When manganese monosulfide (MnS) (No. 194) is calculated with r2SCAN+rVV10, the incompressibility is 81 GPa. In the lab, MnS (Fm-3m) shows a bulk modulus of 81 GPa (298 K, isothermal).
When hydronium nitrate ((H₃O)NO₃) (No. 33) is calculated with r2SCAN+rVV10, the incompressibility is 18 GPa.
When TaNb₂Cu₆In₃ (No. 65) is calculated with PET-OMAD-S (machine-learned potential), the incompressibility is 129 GPa.
We ran r2SCAN+rVV10 on Nb₃S₂ (No. 139) and found that its incompressibility is 83 GPa.
When BaAcMgNbO₆ (No. 216) is calculated with r2SCAN, the incompressibility is 151 GPa.
When chalcopyrite lithium gallium ditelluride is calculated with PBEsol, the incompressibility is 29 GPa.
We ran r2SCAN on NbVO5 (Pnma) and found that its incompressibility is 115 GPa.
We ran r2SCAN on SmFeAl₄ (No. 11) and found that its incompressibility is 87 GPa.
When AgCu₄ZnO₈ (No. 119) is calculated with r2SCAN, the incompressibility is 172 GPa.
When Sn₂TeS₆ (No. 162) is calculated with PET-OMat-S+D3(BJ) (machine-learned potential), the incompressibility is 31 GPa.
We ran PBEsol on Ba₂Sc₈Ir₅Cu₃ (No. 139) and found that its incompressibility is 41 GPa.
When indium(I) tetrafluoroborate (InBF₄) (No. 62) is calculated with r2SCAN, the incompressibility is 19 GPa.
When La₄As₂PSe (No. 10) is calculated with r2SCAN+rVV10, the incompressibility is 75 GPa.
We ran rev-vdW-DF2, under hydrostatic pressure on wolframite-type manganese(II) tungstate and found that its incompressibility is 130 GPa. In experiments on it, the bulk modulus is 131 GPa (single crystal, high-pressure single-crystal diffraction of Macavei and Schulz).
When Sr3CuFe2O9 (P-3m1) is calculated with r2SCAN+U, the incompressibility is 154 GPa.
We ran r2SCAN on Ba2ScAs2 (Ibam) and found that its incompressibility is 40 GPa.
We ran r2SCAN+rVV10 on KBa4Sb3O (I4/mcm) and found that its incompressibility is 29 GPa.
We ran PBEsol on Zr₅In (No. 65) and found that its incompressibility is 102 GPa.
When NiZnAs (No. 129) is calculated with SevenNet-l3i5 (machine-learned potential), the incompressibility is 96 GPa.
We ran HSE06 on Sc3LiAl2 (P4/mmm) and found that its incompressibility is 57 GPa.
We ran r2SCAN on Sc₄MgRhGa₂ (No. 166) and found that its incompressibility is 85 GPa.
When La₂CdO₄ (No. 227) is calculated with r2SCAN, the incompressibility is 100 GPa.
When Ca₂AgAu₂ (No. 71) is calculated with r2SCAN, the incompressibility is 62 GPa.
When PdAg2Au (P4/mmm) is calculated with r2SCAN, the incompressibility is 134 GPa.